According to r2SCAN+U, KBa2CoO5 (space group P-1) has a crystal density of 4.77 g/cm³ and an energy relative to competing phases of 90 meV/atom.
At the DFT (r2SCAN) level, LiRhSb (space group P4/nmm) shows a magnetic moment of 0.00 μ_B/atom.
At the anisotropic Eliashberg theory in PBEsol level, NaSrHg2Sn2 (space group P-6m2) shows a T<sub>c</sub> (aniso. Eliashberg) of 3.0 K.
According to DFT (PBE), double half-Heusler Ti<sub>2</sub>FeNiSb<sub>2</sub> (space group No. 122) has a crystal density of 7.26 g/cm³ and an E<sub>coh</sub> per atom of 4.85 eV atom⁻¹.
At the DFT (PBEsol) level, YPd2B2C (space group I4/mmm) shows an ω<sub>ln</sub> of 19.5 meV, an intrinsic London penetration depth of 60 nm, a ξ<sub>0</sub> (clean limit) of 12 nm, a relative width of the superconducting gap distribution on the Fermi surface of 60 % and an electron–phonon coupling constant times mean square phonon energy of 1483 meV².
According to GLLB-SC, a sheet of GeS (germanium(II) sulfide) has a m<sub>h</sub>* (harmonic average over directions) of 0.202 m₀.
At the DFT (PBE) level, Ba<sub>2</sub>Bi<sub>2</sub>Te (space group No. 69) shows a crystal density of 6.81 g/cm³, an energy relative to competing phases of 109 meV/atom, an E<sub>coh</sub> per atom of 3.27 eV atom⁻¹ and a D(E<sub>F</sub>) of 0.08 per eV per atom.
According to DFT (r2SCAN), TiMn<sub>2</sub>B<sub>4</sub> (space group No. 71) has a volume of 8.5 A^3/atom.
At the DFT (r2SCAN) level, Th<sub>2</sub>Ru<sub>6</sub>C<sub>5</sub> (space group No. 127) shows a calculated bandgap energy of 0.00 eV.
At the SevenNet-l3i5 (machine-learned potential) level, In<sub>6</sub>P<sub>3</sub>As<sub>2</sub>Sb (space group No. 115) (remark: without LO-TO splitting) shows an ω<sub>max</sub>(Γ) of 318 1/cm.
At the DFT (PBEsol) level, LiSc<sub>2</sub>SbO<sub>6</sub> (space group No. 31) shows a crystal density of 4.50 g/cm³.
At the DFT (r2SCAN) level, ScGaAl2O6 (space group R3) shows a K<sub>0</sub> of 224 GPa.
At the DFT (PBE) level, TaN (tantalum(III) nitride) (space group No. 194) shows a volume of 10.8 A^3/atom. In experiments on TaN (P63/mmc), the volume is 9.89 Å³/atom (diffraction).
At the DFT (r2SCAN) level, SrPd2Zn3 (space group P6/mmm) shows a crystal density of 7.51 g/cm³, an E<sub>coh</sub> per atom of 2.96 eV atom⁻¹ and a D(E<sub>F</sub>) of 0.42 per eV per atom.
According to r2SCAN+rVV10, LiSrBi<sub>2</sub>Br (space group No. 129) has an enthalpy of formation of -0.70 eV atom⁻¹.
According to GLLB-SC, SnSi2 (space group I-4m2) has a calculated bandgap energy of 0.58 eV.